First-principles data

We ran DFT-PBEsol on orthorhombic O2Pb(001) surface in Pnma, orthorhombic (11.3 Å thick) and found that its CBM depth below vacuum is 7.44 eV.
We ran DFT-HSE06 on tetragonal K4Mo4O16Th(100) surface in I41/a, tetragonal (terminated by O (out of MoO), with K, O, Mo (out of MoO) and 2 O beneath, from the bulk band edges) and found that its CBM depth below vacuum is 2.45 eV.
When the (100) surface of CaGeSiO5 in C2/c (ending in O over O and CaGeSiO, from the bulk band edges) is calculated with DFT-r2SCAN, the CBM depth below vacuum is 2.73 eV.
When triclinic Hf3O8Zr(10-1) surface in P1, triclinic (terminated by 2 O, with O and Hf beneath, from the bulk band edges) is calculated with DFT-r2SCAN, the CBM depth below vacuum is 1.65 eV.
When olivine-type Mg2Se4Sn(010) surface (terminated by half a layer of MgSe2, with MgSnSe2 beneath, from the bulk band edges) is calculated with DFT-HSE06, the CBM depth below vacuum is 3.75 eV.
When the (10-11) surface of VFe4AlSi2 in R-3m (ending in Fe over Si, Fe and V, from the bulk band edges) is calculated with DFT-HSE06, the CBM depth below vacuum is 2.87 eV.
When monoclinic Cu2HgS2Se2Si(001) surface in C2, monoclinic (terminated by half a layer of Hg, with Se beneath, from the bulk band edges) is calculated with DFT-r2SCAN, the CBM depth below vacuum is 4.45 eV.
When Se2Zr (P-3m1) is measured, the surface electron affinity is 5.02 eV ((001) face, photoemission threshold minus known band gap). We ran HSE12 on a 2D sheet of hexagonal Se2Zr in P63mc, hexagonal (2-layer slab) and found that its CBM depth below vacuum is 4.97 eV.
Experimentally, Ag2S (P21/c) has a surface electron affinity of 3.66 eV. When orthorhombic Ag2S(001) surface in P212121, orthorhombic (7.1 Å thick) is calculated with PBEsol+D3, the CBM depth below vacuum is 4.53 eV.
When tetragonal Al4As2PSb(100) surface in I-42m, tetragonal (5.7 Å thick) is calculated with DFT-HSE06, the CBM depth below vacuum is 4.79 eV.
When the (110) surface plane of sperrylite (As2Pt) (As-terminated, with Pt2As2 beneath, from the bulk band edges) is calculated with DFT-HSE06, the CBM depth below vacuum is 4.55 eV.
We ran DFT-HSE06 on triclinic CrF8In2Ti(1-11) surface in P-1, triclinic (terminated by half a layer of In2F2, with F, F, F, CrTi, F, F, F and In2F2 beneath, from the bulk band edges) and found that its CBM depth below vacuum is 2.61 eV.
When the (10-11) surface plane of dehydrated dioptase (CuO3Si) (Cu-terminated, with 2 O beneath, from the bulk band edges) is calculated with DFT-HSE06, the CBM depth below vacuum is 3.31 eV.
We ran DFT (LDA) on a 2D sheet of monoclinic HfS4Se2Sn2 in C2/m, monoclinic (3-layer slab) and found that its CBM depth below vacuum is 5.86 eV.
We ran DFT-r2SCAN on scheelite GdNbO4(101) surface (GdO-terminated, with O beneath, from the bulk band edges) and found that its CBM depth below vacuum is 1.40 eV.
When orthorhombic HgTe2Zn(100) surface in Pna21, orthorhombic (11.5 Å thick) is calculated with r²SCAN+SOC, the CBM depth below vacuum is 4.02 eV.
We ran DFT-r2SCAN on tetragonal Ag2Cu2O3(101) surface in I41/amd, tetragonal (O-terminated, with Ag3Cu beneath, from the bulk band edges) and found that its CBM depth below vacuum is 4.14 eV.
We ran DFT-HSE06 on monoclinic Ge7Si9(001) surface in Pm, monoclinic (Ge2Si2-terminated, with GeSi3, Ge3Si, GeSi3, Ge2Si2 and GeSi3 beneath, from the bulk band edges) and found that its CBM depth below vacuum is 4.23 eV.
When monoclinic Ba2InIrO6(001) surface in C2/m, monoclinic (terminated by half a layer of In, with O beneath, from the bulk band edges) is calculated with DFT-HSE06, the CBM depth below vacuum is 4.15 eV.
When tetragonal CuOSeY(101) surface in P4/nmm, tetragonal (Se-terminated, with CuO beneath, from the bulk band edges) is calculated with DFT-HSE06, the CBM depth below vacuum is 3.10 eV.
When a 2D sheet of monoclinic InSbSe in Pm, monoclinic (layer number N = 1) is calculated with PBEsol+D3 (remark: doubtful), the CBM depth below vacuum is 3.82 eV.
When the (010) surface of Ag2GeTe3 in Cc (ending in Te over GeTe, from the bulk band edges) is calculated with DFT-HSE06, the CBM depth below vacuum is 4.78 eV.
When the (111) surface of half-Heusler HfPdSn in F-43m (ending in Hf over Pd, from the bulk band edges) is calculated with DFT-HSE06, the CBM depth below vacuum is 3.24 eV.
When tetragonal AgGaMg2S4(001) surface in I-42m, tetragonal (terminated by half a layer of Mg, with 2 S beneath, from the bulk band edges) is calculated with DFT-HSE06, the CBM depth below vacuum is 4.60 eV.
When orthorhombic Ca3InN3(010) surface in Cmcm, orthorhombic (Ca-terminated, with Ca2N3 beneath, from the bulk band edges) is calculated with DFT-r2SCAN, the CBM depth below vacuum is 2.88 eV.
We ran DFT-PBEsol on orthorhombic As4In5Sb(100) surface in Imm2, orthorhombic (4.4 Å thick) and found that its CBM depth below vacuum is 3.65 eV.
We ran r²SCAN+rVV10 on antifluorite Rb2Se(111) surface in Fm-3m, cubic (Rb-terminated, with Se beneath, from the bulk band edges) and found that its CBM depth below vacuum is 1.10 eV.
When the (110) surface of LaCu7O12 in Im-3 (ending in 2 O over O, from the bulk band edges) is calculated with DFT-HSE06, the CBM depth below vacuum is 5.54 eV.
We ran DFT-HSE06 on monoclinic Ca2O6PtRh(001) surface in C2/m, monoclinic (CaO-terminated, with O beneath, from the bulk band edges) and found that its CBM depth below vacuum is 3.20 eV.
We ran mBEEF on tetragonal GeK2MgS4(100) surface in I-42m, tetragonal (11.4 Å thick) and found that its CBM depth below vacuum is 3.08 eV.
When monoclinic C15H10AgN5O4(001) surface in P21, monoclinic (terminated by H (out of CH), with H, C, C (out of CH) and H beneath, from the bulk band edges) is calculated with DFT-HSE06, the CBM depth below vacuum is 2.06 eV.
We ran DFT-HSE06 on rhombohedral Cr2O6SnZn(11-20) surface in R3, rhombohedral (O-terminated, with O, O and ZnCr2Sn beneath, from the bulk band edges) and found that its CBM depth below vacuum is 3.68 eV.